Simulation summary

| crystal | space group | case | functional | remark | result | lab value |
|---|---|---|---|---|---|---|
| orthorhombic Eu1 H4 Tc5 | Cmmm | - | r²SCAN | - | cell volume per atom 11.7 A^3/atom | - |
| rhombohedral Bi1 O6 Ru2 Ti1 | R3 | biaxial ε∥ = +3%, (11-20) plane | MACE-MPA-0 (machine-learned potential) | - | strain-induced change in total energy 7.579 meV per atom; average in-plane stress (σxx + σyy)/2 (tensile > 0) 4.035 GPa | - |
| Ba3Cu2Si4 | P-62m | - | r2SCAN+rVV10 | - | cell volume per atom 24.9 A^3/atom | - |
| BaPd2InF | P4/nmm | - | r2SCAN+rVV10 | - | cell volume per atom 21.4 A^3/atom | - |
| Cs2Cu2SnO4 | C2 | - | r²SCAN | - | magnetic moment 0.00 μ_B/atom | - |
| hexagonal Ba2 P2 Pt1 Zn1 | P-6m2 | - | r²SCAN | - | cell volume per atom 24.8 A^3/atom | - |
| orthorhombic B1 C2 N1 | Pmm2 | - | HSE06 | - | calculated min. direct gap 3.09 eV | - |
| monoclinic ordered Li3InAs0.5P1.5 | C2 | non-spin-polarized | r²SCAN | - | calculated min. direct gap 1.74 eV | - |
| rhombohedral Be3 F12 Sc2 | R-3c | - | PBE0 | - | calculated bandgap energy 10.26 eV | - |
| CrB-type niobium monoboride | - | - | r²SCAN | - | cell volume per atom 11.4 A^3/atom | volume 11.39 Å³/atom (diffraction) |
| rhombohedral In1 Se3 Si1 | R-3 | orbitals: In Se Si | r2SCAN+rVV10 | - | exfoliation energy 16.5 meV Å⁻²; In s contribution to the monolayer valence band maximum 0.0 %; In p-orbital character of the VBM in the freestanding monolayer 0.0 %; Se s contribution to the monolayer valence band maximum 0.0 %; Se p-orbital character of the VBM in the freestanding monolayer 99 %; Si s contribution to the monolayer valence band maximum 0.0 % | - |
| rock-salt titanium(IV) carbide | Fm-3m | biaxial ε∥ = +0.8%, (001) plane | PBE | - | density of states within about 0.2 eV of the Fermi energy 0.148 states/eV per atom | - |
| FrLaO2 | P63/mmc | - | HSE06 | - | magnetic moment 0.00 μ_B/atom | - |
| cubic ordered AlAs0.25P0.75 | P-43m | - | WC | doubtful: it includes the strain energy of another functional's geometry | formation energy from the elements -0.56 eV per atom | - |
| zinc-blende carborundum | - | +0.8% uniaxial strain parallel to [110] | PET-MAD-S 1.6 (machine-learned potential) | - | κl,avg (300 K) 459.6 W/(m·K); mean phonon thermal conductivity κph at 300 K, excluding phonon-isotope scattering 522.5 W/(m·K) | unstrained SiC (β (3C), F-43m): thermal conductivity 490 W/(m K) (single crystal, 300 K) |
| Ba2SrAl3Ge3H3 | R3 | - | PBEsol | - | directionally averaged hole effective mass (harmonic mean) 1.034 m_e; isotropic shear modulus μ (Hill approximation) 40.42 GPa; VRH Young's modulus 96.04 GPa; maximum zone-centre phonon frequency ω_max of the modelled cell 1236 cm^-1; ΔH_mix relative to BaAlGeH (P3m1) and SrAlGeH (P3m1) 1.822 meV per atom; Hill-averaged Poisson ratio 0.188 | - |